DFT (r2SCAN) gives Zn5Al7 (space group Pmm2) an interband part of Im ε(ω) at a photon energy of 3 eV of 9.5 and an interband part of Im ε(ω) at a photon energy of 5 eV of 1.5.

PBE0 gives an O_N-B_Si pair in β-silicon nitride (space group P63/m) a (0/2-) charge transition level above the VBM of 5.48 eV.

DFT (r2SCAN) gives Heusler Ni2NbGa (remark: without LO-TO splitting) a highest-frequency Γ mode without LO–TO splitting of 204 cm⁻¹.

vdW-DF2 predicts that Na2YAsO4 (space group P2/m) has a lowest ω_opt(Γ) (< 0 if imaginary) of -245.7 cm⁻¹.

DFT (r2SCAN) gives ZnAl2GeN4 (space group Pc) a shear modulus G of 117 GPa and an E of 294 GPa.

DFT (r2SCAN) predicts that NiPdAu (space group Cmcm) has a magnitude of the Ni spin magnetic moment with spin-orbit coupling of 0.89 μ_B, a magnitude of the Pd spin magnetic moment with spin-orbit coupling of 0.16 μ_B and a net μ_spin (SOC) of 0.98 μB per formula unit.

DFT (r2SCAN) predicts that Ag7Cu2 (space group P-3m1) has an a-axis lattice constant of 2.861 Å and a cell length c of 20.42 Å.

r²SCAN+U predicts that quadruple perovskite TmCu3Fe4O12 has an average volume per atom of 9.9 Å3/atom. Experimentally, it has a volume of 9.69 Å³/atom (100 K, diffraction).

DFT (r2SCAN) gives SrLa3In2 (space group Pmm2) a shear modulus G of 21.2 GPa, an E of 53.8 GPa, a lateral contraction ratio ν of 0.27, a density ρ of 5.98 g/cm^3, an incompressibility K of 38.2 GPa and an A^U of 0.22.

r²SCAN+rVV10 gives ZnAu2Cl8 (space group C2/c) an Au–Cl nearest-neighbor distance of 2.28 Å and a Zn–Cl nearest-neighbor distance of 2.45 Å.

DFT (r2SCAN) gives La3NiRu (space group Pmmn) a density ρ of 7.34 g/cm^3.

DFT (r2SCAN) predicts that Ba2CuZnGa2 (space group P-6m2) has a room-temperature resistivity of 65.6 μΩ·cm.

r²SCAN+rVV10 predicts that BaCdSiS4 (space group Ama2) has a lowest zone-center optical phonon frequency of 20 cm⁻¹, a highest zone-centre phonon wavenumber with the longitudinal-optical (LO) correction of 566 cm⁻¹ and a mean wavenumber of the polar vibrational modes of 123 cm⁻¹.

hybrid DFT (HSE06) gives a film with its surfaces parallel to the (101) planes of calcium chloride (CaCl2) (t ≈ 14 Å, outermost Cl atoms replaced with I) a calculated minimum vertical band gap of 4.911 eV.

DFT-PBEsol predicts that SrLaAgSe3 (space group C2/m) (remark: doubtful) has a static relative permittivity of 16.7.

DFT (r2SCAN) predicts that SrYPd10 (space group Pmmm) has an interband part of Im ε(ω) at a photon energy of 0.5 eV of 52, an interband part of Im ε(ω) at a photon energy of 0.75 eV of 39, an interband part of Im ε(ω) at a photon energy of 1 eV of 43, an interband part of Im ε(ω) at a photon energy of 1.25 eV of 39, an interband part of Im ε(ω) at a photon energy of 1.5 eV of 26 and an interband part of Im ε(ω) at a photon energy of 2 eV of 19.